Computed values

| Crystal | Space group | System | Theory | Result | expt. |
|---|---|---|---|---|---|
| Mg₃VO₄ | Pm3̄m | - | r2SCAN+U | calculated Eg (direct) 2.67 eV | - |
| SrPtCd | Pnma | - | r2SCAN+rVV10 | ρ 9.18 g/cm³; formation energy ΔEcp relative to the most competing phases -32 meV per atom; crystal binding energy relative to isolated atoms 3.86 eV per atom; density of states at the Fermi level 0.34 per eV per atom | - |
| Cu₂ZnO₄ | R3m | at 600 kelvin | r2SCAN | κL ∥ a (within one 100 nm grain) 5.2 W/m-K; κL along b in a single 100 nm grain 5.2 W/m-K; κL along c in a single 100 nm grain 4.8 W/m-K | - |
| CaIn₂ZrO₆ | R3 | - | r2SCAN | electronic dielectric constant 4.15; ε0 − ε∞ 9.64; refractive index (RI) 2.04; refractive index anisotropy (Δn) 0.059; R (below Eg) 0.116; electronic polarizability 16.1 Å³ per formula unit | - |
| PtGeSi | P2₁/c | - | r2SCAN | elastic constant C11 177 GPa; elastic constant C12 129 GPa; elastic constant C13 84.2 GPa; elastic constant C22 206 GPa; elastic constant C23 114 GPa; elastic constant C33 184 GPa | - |
| sodium orthotellurate | R3̄ | - | diffusion Monte Carlo on cohesion (with LDA's fixed nodes) | DMC cohesive energy 3.58 eV per atom | - |
| CaSn2O3 | Pnma | - | r2SCAN+rVV10 | mh* (∥ b) 0.53 m₀; hole effective mass along c 2.2 m₀; effective mass of holes in the a direction 3.3 m₀ | - |
| Mg₄TeSe₃ | R3m | - | r2SCAN+rVV10 | net magnetic moment μ 0.00 Bohr magnetons per atom | - |
| Tl3Bi2Cl9 | P321 | - | HSE06 | calculated Eg (direct) 4.09 eV; calculated fundamental gap including spin–orbit effects 2.77 eV; calculated Eg^dir (with SOC) 2.99 eV | - |
| PbSi₄O₉ | C2 | - | G0W0+BSE | binding energy Eb of the lowest-energy direct exciton 0.748 eV; n(589 nm) with excitonic effects 1.927 | - |
| Sr2InWO6 | P21/c | - | HSE06 | largest unsigned sphere-projected magnetic moment among tungsten sites 0.42 Bohr magnetons | - |
| Ba2Nd2Co4O11 | P2/m | - | r2SCAN+U | plasma frequency 1.99 eV; rms Fermi velocity ⟨v_F²⟩^(1/2) 4.18 ×10⁵ m/s; resistivity–mean free path product (ρλ) 55.2 ×10⁻¹⁶ Ω m²; ħω_p,min 0.13 eV; maximum Drude plasma frequency 2.81 eV; ρ0λ along the best axis 27.1 ×10⁻¹⁶ Ω m² | - |
| MgSi16O32 | P2/m | (110) surface, ending in Si (out of Si2O3) over SiO3 (out of Si2O3) and O | r2SCAN | surface energy 1.39 J/m2 | - |
| C₇H₁₅B₁₀N | P1̄ | - | r2SCAN+rVV10 | C 2p orbital occupancy per atom 2.8; mean energy of the filled carbon 2p states measured from the valence band edge -4.75 eV; H 1s orbital occupancy per atom 0.8; mean energy of the filled hydrogen 1s states measured from the valence band edge -3.71 eV; B 2p orbital occupancy per atom 2.2; mean energy of the filled boron 2p states measured from the valence band edge -3.22 eV | - |
| strontium selenate | P2₁/c | - | HSE06+D3 | lattice parameter along the a axis 6.828 Å; lattice constant b 7.295 Å; c lattice constant 8.593 Å; angle between the a and c axes 127.10 deg | b = 7.34 Å (single crystal, single-crystal X-ray diffraction, on the paper's own axes) |
| Ba3Te2S | P-3m1 | - | r2SCAN+rVV10 and r2SCAN | αe 1.84; electron polaron binding energy 41 meV; polaron mass for electrons 0.59 m₀; Fröhlich electron-phonon coupling parameter for holes 2.24; hole-polaron binding energy Eb 51 meV; m_pol (holes) 1.1 m₀ | - |
| ZrInSn2 | P4/mmm | - | r2SCAN | D(EF) with spin-orbit interaction 0.52 per eV per atom | - |
| Mg₂RhZn₆ | P4₂/mnm | - | r2SCAN | real part ε1 of the complex permittivity for 633 nm light -15; imaginary part of the dielectric constant at a wavelength of 633 nm 22 | - |
| CuZnHgBSe₄ | I4̄ | -1% [100] uniaxial strain | HSE06 | mean atomic volume 21.0 Å³ per atom | - |
| Cs₅BiMo₄O₁₆ | C2/c | N-for-O substitution (N_O), 8f (0.19, 0.37, 0.26) | DD-RSH-CAM | (3+/2+) defect level above the top of the valence band 0.27 eV; (3+/2+) defect level below the bottom of the conduction band 6.36 eV; (0/1−) defect level above the top of the valence band 3.04 eV; (0/1−) defect level below the bottom of the conduction band 3.60 eV | - |
| Ag2ZnSiSe4 | I-4 | electrons | r2SCAN + spin-orbit coupling | thermoelectric power at 900 K and a carrier density of 1e+18 cm⁻³ -393 uV/K; thermoelectric power at 900 K and a carrier density of 1e+19 cm⁻³ -206 uV/K; thermoelectric power at 900 K and a carrier density of 1e+20 cm⁻³ -73 uV/K | - |
| Li4Fe3V3Sb2O16 | P1 | - | r2SCAN+U | mean atomic volume 10.4 Å³ per atom | - |
| Ba₂Rh₂Sn | C2/c | - | r2SCAN | R(450 nm) 46 %; R(550 nm) 50 %; R(633 nm) 53 %; R(650 nm) 53 % | - |
| TiNb₂Au | P4mm | - | r2SCAN | calculated E_gap 0.00 eV | - |